First-principles data

Sc5Fe2Cu (I4/mcm) was studied in r2SCAN, where its volume per atom equals 19.4 Å^3/atom.
Within r2SCAN, Na3GaP2O8 (C2/m) is found to have a volume per atom of 11.0 Å^3/atom. In experiments on Na3GaP2O8 (P-1), the volume is 12.20 Å³/atom (293 K, diffraction).
Al3 As2 P1 (I-4m2, no. 119) was studied in PBEsol, where its volume per atom equals 22.0 Å^3/atom.
Within EAM (force field), Co1 Pt2 W1 (Cmmm, no. 65) is found to have a volume per atom of 14.6 Å^3/atom.
Within r²SCAN+rVV10, C16H15BrN2O2 (P2_1, no. 4) is found to have a volume per atom of 9.4 Å^3/atom.
Ni9 Sb1 Zr2 (P4/mmm, no. 123) was studied in r2SCAN, where its volume per atom equals 12.7 Å^3/atom.
Within r2SCAN, F6 K1 Na1 Pb1 (P-31c, no. 163) is found to have a volume per atom of 18.0 Å^3/atom.
Within r2SCAN, Gd4 I20 La9 Na3 Ru4 (P1, no. 1) is found to have a volume per atom of 38.4 Å^3/atom.
Within r²SCAN+U, Al1 Mn1 O4 Sc1 (R3m, no. 160) is found to have a volume per atom of 11.2 Å^3/atom.
Bi1 Sb1 (P6_3mc, no. 186) was studied in r²SCAN+rVV10, where its volume per atom equals 43.8 Å^3/atom.
Within r²SCAN+SOC, Nb3B2 (P4/mbm) is found to have a volume per atom of 12.7 Å^3/atom.
Within r2SCAN, Cu3 Ge1 Se4 (I-42m, no. 121) is found to have a volume per atom of 21.1 Å^3/atom.